According to MACE-MPA-0 (machine-learned potential), AgBa2 (space group I4/mmm, No. 139) has a G_VRH of 9.25 GPa, a modulus of elasticity (Hill average) of 23.05 GPa, a c11 of 34.11 GPa, a c12 of 4.52 GPa, a c13 of 7.95 GPa and a c33 of 27.47 GPa. According to MACE-MPA-0 (machine-learned potential), AgCuYCa (space group F-43m, No. 216) has a G_VRH of 25.66 GPa, a modulus of elasticity (Hill average) of 65.76 GPa, a c11 of 84.20 GPa, a c12 of 33.13 GPa, a c44 of 25.74 GPa and a polycrystalline Poisson's ratio ν (Hill average) of 0.281. According to PET-OMAD-S (machine-learned potential), chalcopyrite silver selenogallate (space group I-42d, No. 122) has a G_VRH of 15.14 GPa, a modulus of elasticity (Hill average) of 41.70 GPa, a c11 of 73.37 GPa, a c12 of 52.80 GPa, a c13 of 48.85 GPa and a c33 of 65.51 GPa. Experimentally, AgGaSe2 (I-42d) has a C11 of 80.1 GPa (inelastic neutron scattering), a C12 of 51.6 GPa (inelastic neutron scattering), a C13 of 52.6 GPa (inelastic neutron scattering) and a C33 of 70.7 GPa (inelastic neutron scattering). According to HSE06, TaFeRh2 (space group P4/mmm) (remark: doubtful) has a G_VRH of 109.1 GPa, a modulus of elasticity (Hill average) of 283.7 GPa, a c11 of 325.7 GPa, a c12 of 164.1 GPa, a c13 of 195.7 GPa and a c33 of 384.6 GPa. At the MACE-MPA-0 (machine-learned potential) level, IrRu4MoNb2 (space group P4/mmm, No. 123) shows a G_VRH of 83.60 GPa, a modulus of elasticity (Hill average) of 225.6 GPa, a c11 of 327.8 GPa, a c12 of 191.4 GPa, a c13 of 214.3 GPa and a c33 of 361.2 GPa. According to PET-OMat-S (machine-learned potential), Nb2TiZrN2 (space group Pm, No. 6) has a G_VRH of 86.10 GPa, a modulus of elasticity (Hill average) of 225.6 GPa, a polycrystalline Poisson's ratio ν (Hill average) of 0.310, a polycrystalline longitudinal sound velocity of 6.681 km/s, a polycrystalline transverse sound velocity of 3.507 km/s and a Debye temperature from elastic constants of 485.1 K. At the r2SCAN level, Mg6NiO8 (space group Fm-3m) shows a G_VRH of 116.2 GPa, a modulus of elasticity (Hill average) of 279.0 GPa, a c11 of 297.1 GPa, a c12 of 84.24 GPa, a c44 of 123.2 GPa and a polycrystalline Poisson's ratio ν (Hill average) of 0.200. At the PET-OMAD-S (machine-learned potential) level, Al2In3NAs4 (space group R3m, No. 160) shows a G_VRH of 28.64 GPa, a modulus of elasticity (Hill average) of 75.13 GPa, a c11 of 107.7 GPa, a c12 of 47.09 GPa, a c13 of 38.63 GPa and a c33 of 135.7 GPa.